DFT results

cubic Sc2CuBe (Fm-3m)
functional: DFT-r2SCAN
crystal density: 4.07 g/cm3
formation energy ΔEcp relative to the most competing phases: 67 meV atom⁻¹
E_coh: 4.08 eV atom⁻¹
DOS(EF): 0.72 per eV per atom

cubic Ni3Al3Si4 (Im-3m)
functional: DFT-PBE
crystal density: 4.48 g/cm3
E_coh: 4.65 eV atom⁻¹
DOS(EF): 0.22 per eV per atom

orthorhombic RhReAs2Te2 (P2_12_12)
functional: r2SCAN, of the electrons alone, at long wavelengths
birefringence: 0.883
RI: 4.828

cubic LiI (Fm-3m), +1% strain applied along the [001] axis
functional: PBE0
calculated energy gap: 6.0 eV
experimental value: unstrained LiI (Fm-3m): band gap 5.9 eV

cubic K3SbSe4 (I-43m)
functional: DFT-PBE
total magnetic moment per atom: 0.0 μ_B/atom

triclinic CuSnF6 (P-1)
functional: DFT-r2SCAN
crystal density: 4.68 g/cm3
formation energy ΔEcp relative to the most competing phases: -50 meV atom⁻¹
E_coh: 3.93 eV atom⁻¹

rhombohedral KBS2 (R-3c)
functional: DFT-r2SCAN
E_f: -1.0 eV atom⁻¹

otavite (CdCO3)
functional: PET-OMAD-S (machine-learned potential)
remark: without LO-TO splitting
highest Γ-point phonon frequency: 1378 1/cm
experimental value: highest zone-centre phonon 1393 cm⁻¹ (powder, Raman at ambient conditions)

cubic GeF4 (I-43m)
functional: r2SCAN, with polar phonons by Feynman's polaron
effective mass of the large electron polaron: 1.387 m_e

rhombohedral NiSiO3 (R-3)
functional: DFT-r2SCAN
crystal density: 5.14 g/cm3
formation energy ΔEcp relative to the most competing phases: 94 meV atom⁻¹
E_coh: 5.75 eV atom⁻¹

U3Pd3Sb4 (I-43d)
functional: DFT-PBE
crystal density: 10.91 g/cm3
formation energy ΔEcp relative to the most competing phases: -26 meV atom⁻¹
E_coh: 4.56 eV atom⁻¹
DOS(EF): 1.66 per eV per atom

Heusler LiPd2Ge, -3% strain applied along the [001] axis
functional: PBE+SOC
calculated energy gap: 0.0 eV
experimental value: unstrained LiPd2Ge (Fm-3m): band gap 0 eV (a metal, no gap)

cubic CaLaTl2 (Fm-3m)
functional: anisotropic Eliashberg theory in PBEsol
superconducting critical temperature Tc (anisotropic Migdal–Eliashberg): 2.0 K

tetragonal Pt5CdAs (P4/mmm)
functional: DFT-r2SCAN
E_f: -0.3 eV atom⁻¹

triclinic Cs4GeSi2Te6 (P1)
functional: DFT-r2SCAN
crystal density: 4.16 g/cm3
E_coh: 3.02 eV atom⁻¹

tetragonal Hf2Ge (I4/mcm)
functional: DFT-r2SCAN
volume: 19 Å3/atom

cubic HgIn2Se4 (Fd-3m)
functional: r2SCAN+rVV10
E_f: -0.6 eV atom⁻¹

K2PdBi2 (Cmcm)
functional: DFT-PBE
volume: 34 Å3/atom

tetragonal TaIrCo2 (P4/mmm)
functional: DFT-PBEsol
volume: 13 Å3/atom

Ta3CAs (Cmcm)
functional: r2SCAN, for the best-conducting or the mean polarisation
remark: above a zero of ε1 at 1.98 eV that is too damped to count
lowest plasmon energy ħω_p (highest-conductivity or averaged polarization): 22.13 eV

monoclinic HfMo2N3 (C2/m)
functional: PET-OMat-S (machine-learned potential)
G_Hill: 175.7 GPa
polycrystalline Young's modulus (Hill): 439.4 GPa
Poisson's ratio νH in the Hill approximation: 0.251
aggregate compressional wave velocity VP: 7.039 km/s
transverse elastic wave velocity in the polycrystal: 4.059 km/s
Debye characteristic temperature from elastic data: 608.8 K

SrZnGeO4 (I-4)
functional: DFT-PBEsol
maximum longitudinal piezoelectric stress coefficient e: 0.59 C m⁻²
highest effective piezoelectric coefficient d33 along any direction: 8.9 pC/N
maximum piezoelectric voltage constant g33 over all directions: 91.5 mV m/N
orientation-optimized shear piezoelectric coefficient: 22.0 pC/N
hydrostatic piezoelectric coefficient dh: 0.0 pC/N
maximum longitudinal thickness-mode coupling k_t²: 3.5 %

monoclinic Li2GeS3 (C2/m)
functional: DFT-r2SCAN
shear modulus of elasticity: 15.1 GPa
modulus of elasticity: 39.7 GPa

monoclinic MnV2O7 (C2)
functional: r2SCAN+U
total magnetic moment per atom: 0.0 μ_B/atom

MnP-type PtSi
functional: DFT-PBE
electronic DOS in a window of about ±0.2 eV centered on the Fermi energy: 0.224 states/eV per atom

sphalerite ZnTe, -3.6% isotropic strain within the (001) plane
functional: DFT-HSE06
calculated energy gap: 2.3 eV
experimental value: unstrained ZnTe (cubic, F-43m): band gap 2.2 eV (298 K)

Mn2(SO4)3 (P1)
functional: r2SCAN+U
crystal density: 3.03 g/cm3
experimental value: Mn2(SO4)3 (phase not stated): density 3.24 g/cm³ (288 K)

NiMn2O6 (Pnnm)
functional: r2SCAN+U
crystal density: 4.86 g/cm3
formation energy ΔEcp relative to the most competing phases: 87 meV atom⁻¹

tetragonal CsTlTe2 (I-4m2)
functional: r2SCAN+rVV10
crystal density: 6.04 g/cm3
formation energy ΔEcp relative to the most competing phases: 59 meV atom⁻¹
E_coh: 2.68 eV atom⁻¹

PbFCl-type LaSF, +1.5% isotropic strain within the (001) plane
functional: DFT-PBEsol
remark: without LO-TO splitting
highest Γ-point phonon frequency: 335 1/cm

CaCN2 (R-3m), -0.75% biaxial strain in the (0001) plane
functional: PET-MAD-S 1.6 (machine-learned potential)
frequency of the lowest Γ-point optical mode (negative values denote imaginary frequencies): 257.3 1/cm

In2AsSeI (Pmn21)
functional: r2SCAN+rVV10
VB1–VB2 splitting at the VBM: 0.32 eV
smallest vertical gap to the next band up among states near the conduction band edge: 1.07 eV
minimum splitting between the top two valence bands near the VBM: 0.22 eV